Computed values

[HSE06] rhombohedral ZrSn₃S₅Se₃ [R3m, No. 160]: calculated energy band gap = 1.07 eV
[HSE06] orthorhombic CsNpOsO₆ [Imma, No. 74]: calculated energy band gap = 1.48 eV
[HSE06] trigonal AcPdRuO₆ [P3̄1c, No. 163]: calculated energy band gap = 2.51 eV
[MS-B86bl] K2NiCl4 [P4/mmm], on the lattice of K2PtCl4: calculated energy band gap = 0.94 eV
[HSE06] orthorhombic Tl₅PS₄Cl₂ [Amm2, No. 38]: calculated energy band gap = 1.98 eV
[LDA] rhombohedral Ni₈SiGe₇ [R3, No. 146]: calculated energy band gap = 0.00 eV
[r2SCAN] rhombohedral Sr₃CaPtO₆ [R3̄c, No. 167]: calculated energy band gap = 2.83 eV
[r2SCAN] Y6GeTe2S3 [C2/m]: calculated energy band gap = 0.00 eV
[HSE06] stannite-type CZTS, uniaxial strain ε = -1.5% along [100]: calculated energy band gap = 1.14 eV
[LC-ωPBE] wurtz-stannite Li₂CdGeS₄, with r2SCAN cell and atomic positions: calculated energy band gap = 8.48 eV [measured: band gap 3.1 eV (powder, diffuse reflectance)]
[HSE06] CuFeBr2I2 [P1], -1% biaxial strain in the (010) plane: calculated energy band gap = 2.01 eV
[HSE06] NiCuAl [Cmcm], (010) surface, 5.9 Å film: calculated energy band gap = 0.00 eV